## AgMoPt$_2$ (P4/mmm, #123), (110) surface, 3.9 Å thick
r2SCAN results
remark: doubtful
density of states within about 0.2 eV of the Fermi level: 1.015 states/eV per atom

## AgCaIn$_6$ (P4/mmm, #123)
r2SCAN results
states at the Fermi level per eV per atom of its element (Ca 3d): 0.25
states at the Fermi level per eV per atom of its element (Ag 4d): 0.035
states at the Fermi level per eV per atom of its element (In 5s): 0.085
states at the Fermi level per eV per atom of its element (In 5p): 0.27

## At$_2$Cl$_2$Cs$_2$Pb (I4/mmm, #139), P = 6 GPa
r2SCAN results
lowest optical phonon at the zone centre (negative if imaginary): 19.40 cm⁻¹

## Ca$_2$GaIrO$_6$ (C2/m, #12)
r2SCAN shifted to the HSE06 gap results
refractive index at long wavelengths: 2.72
electronic permittivity: 7.42
refractive index at 589 nm: 2.04
birefringence at long wavelengths: 0.327
birefringence at 589 nm: 1.092
onset of direct absorption at 1 per μm: 1.44 eV

## Fe5Ir (Cmmm)
r2SCAN results
shear modulus: 82 GPa

## Zr8Ni3Au (C222)
r2SCAN results
width of hyperbolic range: 0.00 eV
mean interband ε2 from 800 to 2500 nm: 64

## NaCe3Se4 (Pm-3m)
HSE06 results
calculated band gap: 0.00 eV

## K$_3$PaS$_6$Y$_2$ (C2/m, #12)
r2SCAN+rVV10 results
energy of formation: -2.03 eV/atom

## AcO$_6$ScSe (P312, #149)
PBEsol results
lowest optical phonon at the zone centre (negative if imaginary): 76.81 cm⁻¹
mean electronic relative permittivity: 4.162
long-wavelength refractive index (mean over directions): 2.040
birefringence (extraordinary less ordinary index): -0.122

## LuCmSe3 (Cmcm)
r2SCAN+rVV10 shifted to the HSE06 gap results
refractive index at long wavelengths: 2.82
electronic permittivity: 7.94
refractive index at 589 nm: 3.28
birefringence at long wavelengths: 0.104
birefringence at 589 nm: 0.421
onset of direct absorption at 1 per μm: 2.10 eV

## Ca2Ag2F7 (C2/m)
HSE06 results
sizes of the largest moments within atomic spheres (Ag): 0.34 μB

## Sr2GaNbO6 (I4/m), Ga vacancy, in the growth that favours it most
r2SCAN with HSE06 band edges results
formation energy with Fermi level in mid gap: 1.46 eV

## filled skutterudite CeFe4P12
RPBE results
calculated band gap: 0.43 eV
measured: band gap 0.15 eV (optical spectroscopy)

## GeHf$_3$O$_8$ (I$\bar{4}$2m, #121), interstitial hydrogen, at the defect's most favorable μ limit
r2SCAN with HSE06 band edges results
remark: further charges may be stable
formation energy with Fermi level in mid gap: 1.51 eV

## Cs3NpS4 (Cmmm)
r2SCAN+rVV10 results
electron density of states mass: 3.7 m_e
effective density of conduction states at 300 K: 1.8e+20 per cm³
distance to the next conduction band of its spin: 0.03 eV
hole mass: 3.7 m_e
hole density of states mass: 5.1 m_e
effective density of valence states at 300 K: 2.9e+20 per cm³

## Ruddlesden–Popper LaMn$_2$O$_7$Sr$_2$
r2SCAN+U results
site moments (Mn): 3.05 μB
measured: ordered moment 2.63 μB (bilayer Ruddlesden-Popper, tetragonal, type-A AFM, for Mn, 20 K, single crystal neutron diffraction)

## In$_3$Tm (Pm$\bar{3}$m, #221)
PBEsol results
volume: 23.3 Å³/atom
measured: volume 23.53 Å³/atom (diffraction)

## anti-ThCr2Si2-type BiLa$_2$O$_2$, +1.6% (001) biaxial strain
r2SCAN results
lowest optical phonon at the zone centre (negative if imaginary): 55.97 cm⁻¹

## As$_2$NbSi$_2$Zr (P4mm, #99), neutral silicon self-interstitial, 24-atom supercell
r2SCAN+SOC results
density of states within about 0.4 eV of the Fermi level: 0.298 states/eV per atom

## BaSiO$_3$ (001) [P2$_1$2$_1$2$_1$] on SrSe (100) [Fm$\bar{3}$m]
r2SCAN+rVV10 with HSE06 band edges results
valence offset (film less substrate): -2.86 eV
conduction offset (film less substrate): 0.657 eV

## NiAs-type CrTe
MACE-MPA-0 (machine-learned potential) results
lowest optical phonon at the zone centre (negative if imaginary): 98.26 cm⁻¹

## ordered Sr$_{0.5}$Ca$_{0.5}$Pd$_2$Sn (P$\bar{6}$m2, #187)
r2SCAN results
unscreened plasma energy of free electrons: 5.72 eV
least unscreened plasma energy over polarisations: 3.78 eV
lowest plasmon: 10.91 eV
plasmonic quality −ε1/ε2 at 633 nm: 0.51
sunlight absorbed by an opaque piece: 36 %
daylight through a 10 nm film: 52 %

## Ca3LaZn4 (P4/mmm)
r2SCAN results
field gradient Vzz (La): 3.14 ×10²¹ V/m²
field gradient's asymmetry (La): 0.00
quadrupole coupling size (La): 15.7 MHz
highest NQR line (La): 3.36 MHz
field gradient Vzz (Zn): -0.23 ×10²¹ V/m²
field gradient's asymmetry (Zn): 0.68

## Ta4GaSi (P4/mcc)
r2SCAN results
electrons per atom (filled shells, Si 3p): 2.9
band centre from the Fermi level (filled shells, Si 3p): -4.48 eV